Simulation summary

compound	space group	case	theory	remark	result	experiment
Hf2VS4Se2	C2/m	sheet, 1 layer	HSEsol	-	largest spin moment on one atom 1.127 μB	-
NiTa2O6	P42/mnm	-	PBEsol	-	largest spin moment on one atom 1.559 μB	ordered moment = 1.6 μB (for Ni, 1.5 K, neutron powder diffraction)
ilmenite nickel titanate	-	-	WC	not the ground state	largest spin moment on one atom 1.506 μB	ordered moment = 2.3 μB (for Ni, neutron diffraction)
In$_{2}$MnZnF$_{6}$	Fm$\bar{3}$m	-	PBEsol+U	-	largest spin moment on one atom 4.655 μB	-
RbNiInCl₆ (112̄0)	P312, No. 149	9.5 Å film	HSE06	-	largest spin moment on one atom 1.708 μB	-
Co$_{4}$NiVS$_{8}$	R3m	+3% biaxial strain in the (0001) plane	HSE06	doubtful	largest spin moment on one atom 2.480 μB	-
Rb$_{2}$MoOCl$_{5}$	I4mm	on the lattice of Cs2MoOCl5	HSE06	-	largest spin moment on one atom 0.898 μB	-
NiRe2O8	P-3m1	+2% biaxial strain in the (0001) plane	LDA+U	-	largest spin moment on one atom 1.789 μB; energy relative to the unstrained cell 3.705 meV/atom; mean in-plane stress, positive in tension 2.001 GPa	-
Na$_{2}$MoF$_{6}$	P$\bar{3}$1m	+1.5% biaxial strain in the (10-10) plane	HSE06	-	largest spin moment on one atom 1.738 μB	-
MnBeZn$_{2}$O$_{4}$	I$\bar{4}$2m	on the lattice of MgBeZn2O4	r2SCAN+rVV10	-	largest spin moment on one atom 4.129 μB	-
Cs2KCrBrCl5	I4mm	-	LAK	-	largest spin moment on one atom 2.939 μB	-
wolframite-type nickel molybdate	-	-	BLYP	not the ground state	largest spin moment on one atom 1.499 μB	NiMoO4 (C2/m): ordered moment = 1.45 μB (for Ni, 1.5 K, neutron powder diffraction)
CrPd14Te	P4/mmm	neutral Pd vacancy (site 4 of 5), 32-atom cell	HISS	-	largest spin moment on one atom 3.751 μB	-
MnK<sub>2</sub>H<sub>6</sub>	No. 225	Bi incorporated on the Mn sublattice, substituted fraction x = 1/4	MN15-L	-	largest spin moment on one atom 3.630 μB	-
NaMnSi$_{2}$O$_{6}$ clinopyroxene	-	(110)-oriented surface, 12.6 Å film	HSE06	-	largest spin moment on one atom 3.759 μB	-
Ba2NiWO6	Fm-3m	-	LDA+U	-	largest spin moment on one atom 1.784 μB	ordered moment = 2.3 μB (perovskite, for Ni, neutron diffraction)
AuCuFe$_{2}$O$_{4}$	P$\bar{6}$m2	-	HSE06	-	largest spin moment on one atom 4.211 μB	-
Rb$_{4}$IrO$_{4}$	I4/m	(100)-oriented surface, 16.3 Å film	PBEsol	not the ground state	largest spin moment on one atom 1.247 μB	-
Ba$_{2}$CuNiO$_{4}$	C2/m	-2% biaxial strain in the (001) plane	optB88-vdW	-	largest spin moment on one atom 0.445 μB	-
SrMnF6	P312	on the lattice of CaMnF6	SCAN	-	largest spin moment on one atom 2.694 μB	-
CrRuIrGa	R3m	-	HSE06	-	largest spin moment on one atom 2.658 μB	-
pyrochlore Y$_{2}$Mo$_{2}$O$_{7}$	-	at 5 GPa	HSE06	-	largest spin moment on one atom 1.794 μB	-
Cl₆KRb₂Ti	R3̄	-	HSE06	-	largest spin moment on one atom 0.881 μB; energy of mixing from K3TiCl6 and Rb3TiCl6 in the R-3 structure -9.017 meV/atom	-
K₂MoRbSe₄	I4̄2m	-	r²SCAN	-	largest spin moment on one atom 0.851 μB	-
RbIrAsO6	P312	-	PBEsol+SOC	-	largest spin moment on one atom 0.456 μB; largest orbital moment on one atom, in size 0.116 μB	-
NiCr$_{2}$SnO$_{6}$	R3	+1.5% biaxial strain in the (11-20) plane	r²SCAN	-	largest spin moment on one atom 2.914 μB; energy relative to the unstrained cell 4.636 meV/atom; mean in-plane stress, positive in tension 4.978 GPa	-
barium iron tantalate	P4/mmm	+0.8% biaxial strain in the (001) plane	HSE12s	not the ground state	largest spin moment on one atom 4.346 μB	-
plutonium(III) oxysulfide	P$\bar{3}$m1	+1.6% uniaxial strain along [0001]	WC	-	largest spin moment on one atom 4.585 μB	-
alpha-tellurium dioxide	P4$_{1}$2$_{1}$2	Ru$_{\mathrm{Te}}$ center, 1 in 8	PBEsol	doubtful: differences from other cells or methods may come from unequal k-meshes, smearings or other settings	largest spin moment on one atom 1.147 μB	-
NaMnAsO$_{4}$	I$\bar{4}$	spins up-up-down	PBEsol	-	largest spin moment on one atom 4.321 μB; energy relative to the parallel start -6.412 meV per Mn atom	-
Ca2V3O8	C2/m	-	HSE06	-	largest spin moment on one atom 0.851 μB	-
VGeO$_{4}$	I4$_{1}$md	-	LDA	-	largest spin moment on one atom 0.770 μB	-